Computed values

When orthorhombic manganese uranium oxide MnUO<sub>4</sub> (space group Imma) (absolute temperature 300 K) is calculated with r2SCAN+U, the lattice thermal conductivity is 6.7 W/(m K), the isotopically pure lattice thermal conductivity is 6.7 W/(m K), the lattice thermal conductivity in 100 nm grains is 5.2 W/(m K), the lattice thermal diffusivity is 2.6 mm²/s, the isochoric heat capacity is 2.59 MJ/(m³ K) and the heat capacity weighted anharmonic linewidth percent of frequency is 2.8.
We ran r2SCAN+rVV10 on 4H-SnSe<sub>2</sub> (absolute temperature 300 K) and found that its lattice thermal conductivity is 7.0 W/(m K), its isotopically pure lattice thermal conductivity is 7.1 W/(m K), its lattice thermal conductivity in 100 nm grains is 4.6 W/(m K), its lattice thermal diffusivity is 4.6 mm²/s, its isochoric heat capacity is 1.51 MJ/(m³ K) and its heat capacity weighted anharmonic linewidth percent of frequency is 1.5. Measurements on SnSe2 (P-3m1) find a thermal conductivity of 6.9 W/(m K) (single crystal, in the basal plane, 300 K, laser flash).
When NiGa2CrO6 (space group C2/c) (at 600 K) is calculated with r2SCAN+U, the lattice thermal conductivity (a) is 6.9 W/(m K), the lattice thermal conductivity (b) is 7.1 W/(m K) and the lattice thermal conductivity (c) is 11 W/(m K).
We ran r2SCAN+U on NiZrTeO6 (space group P-31c) (at 600 K) and found that its lattice thermal conductivity is 2.4 W/(m K), its isotopically pure lattice thermal conductivity is 2.4 W/(m K), its lattice thermal conductivity in 100 nm grains is 2.0 W/(m K), its lattice thermal diffusivity is 0.73 mm²/s, its isochoric heat capacity is 3.25 MJ/(m³ K) and its heat capacity weighted anharmonic linewidth percent of frequency is 4.8.
When Mg2Sn3O8 (space group C2/m) (at 300 K) is calculated with r2SCAN, the lattice thermal conductivity (a) is 8.6 W/(m K), the lattice thermal conductivity (b) is 12 W/(m K) and the lattice thermal conductivity (c) is 17 W/(m K).
When trigonal strontium zinc nitride SrZn<sub>2</sub>N<sub>2</sub> (space group P-3m1) (absolute temperature 600 K) is calculated with r2SCAN, the lattice thermal conductivity (a) is 3.9 W/(m K), the lattice thermal conductivity (b) is 3.9 W/(m K) and the lattice thermal conductivity (c) is 4.2 W/(m K).
We ran r2SCAN+rVV10 on monoclinic barium strontium calcium telluride Ba<sub>3</sub>SrCa<sub>2</sub>Te<sub>6</sub> (space group C2/m) (absolute temperature 300 K) and found that its lattice thermal conductivity (a) is 4.5 W/(m K), its lattice thermal conductivity (b) is 4.3 W/(m K) and its lattice thermal conductivity (c) is 4.2 W/(m K).
We ran r2SCAN+U on triclinic silver iron vanadium oxide AgFeV<sub>2</sub>O<sub>7</sub> (space group P-1) (absolute temperature 300 K) and found that its lattice thermal conductivity is 1.7 W/(m K), its isotopically pure lattice thermal conductivity is 1.7 W/(m K), its lattice thermal conductivity in 100 nm grains is 1.6 W/(m K), its lattice thermal diffusivity is 0.69 mm²/s, its isochoric heat capacity is 2.44 MJ/(m³ K) and its heat capacity weighted anharmonic linewidth percent of frequency is 4.4.